CsMoO$_{2}$(NO$_{3}$)$_{3}$ in C2 by r2SCAN -> n$_{b}$ 1.539, RI for light linearly polarised in the direction θ = 86° (from z), φ = 0° (from x) 1.551, RI for light linearly polarised in the direction θ = 4° (from z), φ = 180° (from x) 1.648
Pb$_{9}$TiO$_{11}$ in P4 by r2SCAN -> n$_{o}$ 2.552, refractive index for light polarized along the c axis 2.338
ZnIn$_{2}$SeS$_{3}$ in P1 by r2SCAN -> RI for light linearly polarised in the direction θ = 69° (from z), φ = 133° (from x) 2.424, RI for light linearly polarised in the direction θ = 49° (from z), φ = 22° (from x) 2.434, RI for light linearly polarised in the direction θ = 49° (from z), φ = −118° (from x) 2.442
Ca$_{4}$As$_{2}$S in I$\bar{4}$2d by r2SCAN -> n$_{o}$ 2.674, refractive index for light polarized along the c axis 2.705
Cd$_{3}$Zn$_{2}$TeSe$_{4}$ in Imm2 by r2SCAN and r2SCAN+rVV10 -> refractive index for polarisation parallel to the a-axis 2.610, n$_{b}$ 2.647, refractive index for light polarized along the c axis 2.598
BaTe$_{3}$ in P$\bar{4}$2$_{1}$m by r2SCAN and r2SCAN+rVV10 -> n$_{o}$ 3.251, refractive index for light polarized along the c axis 3.554
C$_{2}$H$_{2}$O$_{4}$Pb in P2$_{1}$2$_{1}$2$_{1}$ by r2SCAN -> refractive index for polarisation parallel to the a-axis 1.869, n$_{b}$ 1.805, refractive index for light polarized along the c axis 1.836
SrCl$_{2}$·6H$_{2}$O in P321 by r2SCAN and r2SCAN+rVV10 -> n$_{o}$ 1.557, refractive index for light polarized along the c axis 1.507; vs experiment: refractive index = 1.5356 (trigonal, at 589 nm, in the basal plane), refractive index = 1.487 (at 589 nm, along c, 298 K)
SrPbSiO$_{4}$ in P2$_{1}$2$_{1}$2$_{1}$ by r2SCAN -> refractive index for polarisation parallel to the a-axis 1.952, n$_{b}$ 1.953, refractive index for light polarized along the c axis 1.987
AgGaSnTe$_{4}$ in I$\bar{4}$ by r2SCAN -> n$_{o}$ 3.226, refractive index for light polarized along the c axis 3.291
MgZnS$_{2}$ in R3m by r2SCAN -> n$_{o}$ 2.146, refractive index for light polarized along the c axis 2.112
P$_{2}$Se$_{2}$O$_{9}$ in Cc by r2SCAN -> RI for light linearly polarised in the direction θ = 7° (from z), φ = 0° (from x) 1.916, n$_{b}$ 1.982, RI for light linearly polarised in the direction θ = 83° (from z), φ = 180° (from x) 2.076
kaolinite (Al$_{2}$Si$_{2}$O$_{5}$(OH)$_{4}$) by r2SCAN and r2SCAN+rVV10 -> RI for light linearly polarised in the direction θ = 87° (from z), φ = −148° (from x) 1.564, RI for light linearly polarised in the direction θ = 82° (from z), φ = −58° (from x) 1.570, RI for light linearly polarised in the direction θ = 9° (from z), φ = 100° (from x) 1.579
BaHfSi3O9 in P-6c2 by r2SCAN -> n$_{o}$ 1.677, refractive index for light polarized along the c axis 1.680
La$_{2}$Hf$_{2}$O$_{7}$ in Cmc2$_{1}$ by r2SCAN -> refractive index for polarisation parallel to the a-axis 2.101, n$_{b}$ 2.055, refractive index for light polarized along the c axis 2.062
Pr(HCO$_{2}$)$_{3}$ in R3m by r2SCAN -> n$_{o}$ 1.712, refractive index for light polarized along the c axis 1.696
Ag$_{2}$SiTe$_{2}$Se in Cmc2$_{1}$ by r2SCAN -> refractive index for polarisation parallel to the a-axis 3.127, n$_{b}$ 2.983, refractive index for light polarized along the c axis 3.234
Sr$_{3}$P$_{4}$ in Fdd2 by r2SCAN -> refractive index for polarisation parallel to the a-axis 3.099, n$_{b}$ 2.844, refractive index for light polarized along the c axis 2.705
Bi$_{2}$OSe$_{2}$ in Cmc2$_{1}$ by r2SCAN -> refractive index for polarisation parallel to the a-axis 3.736, n$_{b}$ 3.479, refractive index for light polarized along the c axis 3.261
MoTe$_{2}$ in P$\bar{6}$m2 by r2SCAN and r2SCAN+rVV10 -> n$_{o}$ 4.325, refractive index for light polarized along the c axis 2.850; vs experiment: MoTe2 (2H, P63/mmc): refractive index = 4.84 (at 1550 nm, in the basal plane, spectroscopic ellipsometry), refractive index = 3.3 (at 1550 nm, along c, spectroscopic ellipsometry)
SnSb$_{2}$Se$_{5}$ in P1 by r2SCAN and r2SCAN+rVV10 -> RI for light linearly polarised in the direction θ = 61° (from z), φ = 116° (from x) 2.347, RI for light linearly polarised in the direction θ = 86° (from z), φ = −152° (from x) 2.626, RI for light linearly polarised in the direction θ = 29° (from z), φ = −55° (from x) 2.899